Task: estimate the r2SCAN+rVV10 result for the 119Sn Mössbauer spectrum of TlSn2VBr8 (space group P-1).
Answer: δIS (Sn, rel. to CaSnO3 or SnO2) 3.88 mm/s, Sn quadrupole splitting 0.57 mm/s, main component Vzz of the EFG tensor at Sn -6.79 ×10²¹ V/m² and Sn-site field-gradient asymmetry parameter 0.24

Q: What does r2SCAN give for Pt2AgSe3 (space group P-3m1) (at 300 kelvin)?
A: The κL,a is 2.8 W/m·K, the b-direction phonon thermal conductivity kph is 2.8 W/m·K and the κL,c is 0.72 W/m·K.

Q: What does PBEsol give for PdNiPt8 (space group P4/m) ((001) biaxial strain, ε∥ = +1.6%, ε⊥ = 0)?
A: The lowest zone-center optical phonon frequency (negative if imaginary) is 76.13 cm-1.

Q: What does r2SCAN+rVV10 give for A15 Nb3Te(111) deposited on rhombohedral nickel bromide (0001) (remark: this method failed a lab check: work of separation)?
A: The interfacial work of separation is 1.10 J/m^2.

Q: What does r2SCAN+rVV10 and r2SCAN give for InAsSe (space group Pnma)?
A: The electron–LO-phonon coupling constant αe is 0.309, the electron polaron stabilization energy is 6.9 meV, the electron polaron effective mass is 0.21 mₑ, the hole Fröhlich parameter αh is 0.488, the h⁺ polaron binding energy is 11 meV and the polaron-renormalised hole mass is 0.57 mₑ.

Task: estimate the HSE06 with spin–orbit coupling result for hole-type charge carriers in Te2O5 (space group P2_1).
Answer: thermoelectric power at 300 K and a carrier density of 1e+18 cm⁻³ 688 μV K⁻¹, thermoelectric power at 300 K and a carrier density of 1e+19 cm⁻³ 490 μV K⁻¹, thermoelectric power at 300 K and a carrier density of 1e+20 cm⁻³ 294 μV K⁻¹ and thermoelectric power at 300 K and a carrier density of 1e+21 cm⁻³ 110 μV K⁻¹

Q: What does r2SCAN give for Cs2PaNp3O12 (space group P-1)?
A: The magnetization M is 0.11 μB/atom.

Task: estimate the r2SCAN+rVV10 result for C8H16N2O6 (space group P21/c).
Answer: m*_DOS (electrons) 14 mₑ, effective density of states in the conduction band at 300 K 1.3e+21 per cm³, gap to the next-higher conduction band 0.00 eV, hole effective mass mh* 24 mₑ, effective hole mass for density of states calculations 17 mₑ and valence band effective density of states Nv at 300 K 1.7e+21 per cm³

Measurements on USbSe (P4/nmm) find a saturation moment per atom of 0.56 μB (5 K, spontaneous moment from easy-axis magnetisation).
Q: What does HSE06 give for USbSe (space group P4/nmm)?
A: The magnetization M is 0.96 μB/atom.

Task: estimate the HSE06 result for α-BeSO4.
Answer: calculated smallest valence-to-conduction band separation at the same k-point 9.35 eV and calculated energy gap including spin-orbit interaction 9.14 eV

Task: estimate the r2SCAN result for Co2Mn5 (space group R-3m).
Answer: d ln M/d ln V 0.68 and bulk modulus 115 GPa

Q: What does HSE06 give for BaAgSeF (space group P4/nmm)?
A: The lattice parameter along the a axis is 4.363 Å, the c lattice constant is 9.518 Å, the volumetric mass density is 6.291 g cm⁻³, the avg. NN distance rNN is 2.714 Å, the d_min(Ba–first shell) is 2.652 Å and the distance from barium to the furthest atom in its first coordination sphere is 2.652 Å.

Q: What does r2SCAN give for Zn5Mg7Ca (space group Imm2)?
A: The ⟨V_Bader⟩(Ca) is 15.9 Å3, the ⟨V_Bader⟩(Mg) is 9.5 Å3 and the ⟨V_Bader⟩(Zn) is 32.3 Å3.

Q: What does HSE06 with spin–orbit coupling give for a Ge0.375Si0.625/Sn0.03125Ge0.96875 heterostructure, coherently strained to (001)-oriented Ge0.375Si0.625?
A: The conduction band offset (Sn0.03125Ge0.96875 relative to Ge0.375Si0.625) is 0.272 eV, the valence band offset (Ge0.375Si0.625 relative to Sn0.03125Ge0.96875) is -0.726 eV, the calculated Eg(Si0.625Ge0.375) is 0.990 eV and the calculated Eg(Ge0.96875Sn0.03125) is 0.537 eV.

Q: What does HSE06 give for V2InBiO8 (space group P-3m1)?
A: The calculated bandgap energy is 4.09 eV.

Task: estimate the r2SCAN result for Li6Ir2Ga (space group R-3m).
Answer: density of electronic states at εF 0.33 per eV per atom

Q: What does r2SCAN+U give for Fe3Na2F8 (space group C2/m)?
A: The m*h,b is 22 mₑ.

Task: estimate the r2SCAN result for Ni2La5Ge (space group I4/mcm).
Answer: bare conduction-electron plasma energy Ep 2.36 eV, smallest principal Drude plasma energy ħω_p 1.63 eV, lowest-energy plasmon 11.15 eV, quasi-static Q_LSPR (−ε1/ε2) at 633 nm 0.14, absorptance averaged over the solar spectrum in the opaque limit 38 % and luminous transmittance T_lum for a 10 nm thin film 22 %

Q: What does r2SCAN+D3(BJ) give for TaHf3S6TeSe (space group Cm)?
A: The heat of formation is -1.54 eV per atom.

Task: estimate the PBEsol+DMFT result for CoCr2C (010) (space group Pnma) (thickness t = 9.7 Å).
Answer: highest long-lived on-site d-electron moment in the paramagnetic (PM) phase 2.077 Bohr magnetons and largest equal-time local magnetic moment of any d shell 2.817 Bohr magnetons

Q: What does r2SCAN with HSE06 band edges give for a thulium atom occupying a calcium lattice site (TmCa) in ZrCaSi2O7 (space group C2) (under the most favorable growth conditions for the defect) (remark: further charges may be stable)?
A: The ΔEf(q = +1) with the Fermi energy at the VBM is -4.07 eV and the ΔEf(q = 0) with the Fermi energy at the VBM is 1.03 eV.

Task: estimate the r2SCAN+rVV10 with HSE06 band edges result for rhombohedral copper aluminum oxide (11-20) covered by bct indium(101), coincidence cell 3 (remark: this method failed a lab check: a barrier's change between two metals on one substrate).
Answer: barrier height ΦBn 1.67 eV and barrier height ΦBp 1.83 eV

Q: What does PET-OMat-S (machine-learned potential) give for Al2CuIr2MnZr2 (space group P-4m2) (ordered, space group P-4m2, 67% unlike pairs)?
A: The cell volume per atom is 15.5 Å3/atom.

Q: What does r2SCAN+rVV10 give for Be2MgCs2Se4 (space group C2/m)?
A: The electron effective mass me* along the b direction is 0.46 mₑ, the effective electron mass at 2° to the a* axis is 0.81 mₑ and the effective electron mass at 2° to the c direction is 1.4 mₑ.